We ran r2SCAN on the Sr-Pt-Zn compound SrPtZn₄ in P-6m2 and found that its bulk elastic modulus is 81 GPa.
We ran r2SCAN on the titanium cobalt nickel phosphide Ti₄CoNiP₂ in Pm and found that its bulk elastic modulus is 175 GPa.
When Ta3Nb3W4Mo2 in I4/mmm is calculated with MACE-MPA-0 (machine-learned potential), the bulk elastic modulus is 277 GPa.
We ran r2SCAN on the scandium niobium carbide ScNbC₂ in P6₃/mmc and found that its bulk elastic modulus is 231 GPa.
When the cesium nickel oxide Cs₅NiO₄ in P2₁/c is calculated with r²SCAN+U, the bulk elastic modulus is 14 GPa.
When SrAlSiN₃ in P2₁ is calculated with r2SCAN, the bulk elastic modulus is 172 GPa.
We ran r2SCAN on Ru2MnSn in Fm-3m and found that its bulk elastic modulus is 204 GPa.
We ran PBEsol on Ag2CdGeO3Se in Cm and found that its bulk elastic modulus is 77 GPa.
When the molybdenum cobalt gallium carbide MoCoGaC in P-3m1 is calculated with PET-OMat-S (machine-learned potential), the bulk elastic modulus is 176 GPa.
We ran PET-OMAD-S (machine-learned potential) on KCaAs in P4/nmm and found that its bulk elastic modulus is 22 GPa.
We ran r2SCAN on the Y-Ru-Ir compound Y₃Ru₂Ir in P4/mmm and found that its bulk elastic modulus is 127 GPa.
When perovskite KNiF₃ is calculated with AM05, the bulk elastic modulus is 80 GPa. Experimentally, it has a bulk modulus of 85.1 GPa (adiabatic).
We ran r2SCAN on BaGeB₂Se₆ in P1 and found that its bulk elastic modulus is 38 GPa.
When Ca₂GaGeP in P2₁/m is calculated with r²SCAN+rVV10, the bulk elastic modulus is 44 GPa.
When BaCuScTe₂S in Cmcm is calculated with r²SCAN+rVV10, the bulk elastic modulus is 54 GPa.
We ran r2SCAN on LaCuPb in P63/mmc and found that its bulk elastic modulus is 66 GPa.
We ran PBEsol on the Pt-Ga-Sn compound Pt₂Ga₂Sn in P-3m1 and found that its bulk elastic modulus is 136 GPa.
We ran r2SCAN on SmCrS3 in Pnma and found that its bulk elastic modulus is 96 GPa.
We ran HSE06 on La₄GePTe₂ in P2/m and found that its bulk elastic modulus is 62 GPa.
When the sodium molybdenum fluoride Na₃MoF₆ in P2₁/c is calculated with r2SCAN, the bulk elastic modulus is 49 GPa.
When MgZr(BO₃)₂ in R-3 is calculated with r²SCAN+rVV10, the bulk elastic modulus is 154 GPa.
We ran r²SCAN+rVV10 on the yttrium nitride Y₄N₃ in R-3m and found that its bulk elastic modulus is 117 GPa.
When Ti5CrFe4 in P4/mmm is calculated with r2SCAN, the bulk elastic modulus is 184 GPa.
We ran r2SCAN on Sr₂DyCu₂GaO₇ in Ima2 and found that its bulk elastic modulus is 127 GPa.